Calculated properties

## LaAu$_2$Zn (Cmcm, No. 63)
DFT (r2SCAN) results
energy above the convex hull: 37 meV/atom
cohesive energy per atom: 3.75 eV/atom
total density of states (TDOS) at E$_F$: 0.67 per eV per atom
Sommerfeld parameter γ from the bare DOS at E$_F$: 6.32 mJ/(mol K²)
ρ: 11.21 g/cm3
formation energy with SOC: -0.707 eV/atom

## Pt$_2$Au, (0001) slab, ~14 Å thick ({111} of the parent cubic lattice), outermost Pt replaced by Pd
PBEsol+DMFT results
Sommerfeld coefficient γ: 7.107 mJ/(mol K²)

## LaTiGe(1 0 0) slab (P4/nmm, No. 129), 10.3 Å slab
PBEsol+DMFT results
Sommerfeld coefficient γ: 11.634 mJ/(mol K²)

## MgMnSiO4 (Pnma)
r2SCAN+U results
C$_V$ at 50 K: 11.2 J/(mol K)
C$_V$ at 100 K: 42.7 J/(mol K)
C$_V$ at 200 K: 93.1 J/(mol K)
C$_V$ at 298 K: 121.8 J/(mol K)
C$_V$ at 600 K: 156.1 J/(mol K)
C$_V$ at 1000 K: 167.3 J/(mol K)

## FeRuSb6 (C2/m)
r2SCAN+rVV10 results
energy above the convex hull: 38 meV/atom
cohesive energy per atom: 3.62 eV/atom
total density of states (TDOS) at E$_F$: 0.18 per eV per atom
Sommerfeld parameter γ from the bare DOS at E$_F$: 3.36 mJ/(mol K²)
ρ: 7.39 g/cm3
formation energy with SOC: -0.071 eV/atom

## IrCo2Ni2Al5 (R3m)
PBEsol+DMFT results
Sommerfeld coefficient γ: 24.97 mJ/(mol K²)

## BeTe (Cmc21)
DFT (r2SCAN) results
linear CTE α$_{avg}$ (300 K): 7.560 10⁻⁶/K
Grüneisen constant γ at room temperature: 0.890
molar heat capacity at constant pressure and 300 K: 41.68 J/(mol K)
standard entropy at 298.15 K: 52.76 J/(mol K)
measured: BeTe (F-43m): linear thermal expansion coefficient = 7.66 10⁻⁶/K (300 K, handbook value)

## CaLaPdGe$_2$ (C2/m, No. 12)
DFT (r2SCAN) results
energy above the convex hull: 0.0 meV/atom
cohesive energy per atom: 4.50 eV/atom
total density of states (TDOS) at E$_F$: 0.47 per eV per atom
Sommerfeld parameter γ from the bare DOS at E$_F$: 5.50 mJ/(mol K²)
ρ: 6.04 g/cm3

## RhVSe$_4$ (Pmn2$_1$, No. 31)
r2SCAN+rVV10 results
energy above the convex hull: 25 meV/atom
cohesive energy per atom: 4.28 eV/atom
total density of states (TDOS) at E$_F$: 0.23 per eV per atom
Sommerfeld parameter γ from the bare DOS at E$_F$: 3.30 mJ/(mol K²)
ρ: 6.39 g/cm3

## TiCo$_2$Zn (P4/mmm, No. 123)
DFT (r2SCAN) results
cohesive energy per atom: 4.18 eV/atom
total density of states (TDOS) at E$_F$: 0.27 per eV per atom
Sommerfeld parameter γ from the bare DOS at E$_F$: 2.56 mJ/(mol K²)
ρ: 7.73 g/cm3

## ScZrF6 (Fm-3m)
DFT (r2SCAN) results
energy above the convex hull: 108 meV/atom
cohesive energy per atom: 5.79 eV/atom
total density of states (TDOS) at E$_F$: 0.40 per eV per atom
Sommerfeld parameter γ from the bare DOS at E$_F$: 7.60 mJ/(mol K²)
ρ: 2.96 g/cm3

## Sr2MgIr4Sb3 (P-4m2)
DFT (r2SCAN) results
energy above the convex hull: 61 meV/atom
cohesive energy per atom: 4.74 eV/atom
total density of states (TDOS) at E$_F$: 0.65 per eV per atom
Sommerfeld parameter γ from the bare DOS at E$_F$: 15.3 mJ/(mol K²)
ρ: 10.34 g/cm3
formation energy with SOC: -0.570 eV/atom

## CuAu-type copper indium sulfide (CuInS2)
DFT (r2SCAN) results
linear CTE α$_{avg}$ (300 K): 8.258 10⁻⁶/K
Grüneisen constant γ at room temperature: 1.028
molar heat capacity at constant pressure and 300 K: 92.28 J/(mol K)
standard entropy at 298.15 K: 133.24 J/(mol K)

## Zr$_3$ZnO (Cmcm, No. 63)
r2SCAN, harmonic results
vibrational contribution to the entropy at 298 K using the r²SCAN functional: 145.0 J/(mol K)
highest optical phonon frequency at the Gamma point calculated with r2SCAN without LO/TO splitting: 428 cm^-1
r2SCAN most negative phonon frequency (0 if no imaginary modes): 0 cm^-1
min. optical phonon freq. at Γ (DFT-r2SCAN, neg. if imag.): 103 cm^-1
⟨ω$_{ph}$⟩ (r2SCAN): 209 cm^-1
zero-point energy (ZPE) calculated with r2SCAN: 38.8 meV/atom

## TiPtSe$_3$Te (P3m1, No. 156), at the lattice parameters of HfPtSe$_3$Te
PBEsol+DMFT results
Sommerfeld coefficient γ: 5.538 mJ/(mol K²)

## TiMn$_2$Co$_4$Sb$_3$ (I$\bar{4}$m2, No. 119)
r2SCAN, harmonic results
upper edge divided by lower edge of the lowest-frequency gap in the r2SCAN phonon spectrum (set to 1 without a gap): 1
zero-point energy (ZPE) calculated with r2SCAN: 35.5 meV/atom
vibrational contribution to the entropy at 298 K using the r²SCAN functional: 294 J/(mol K)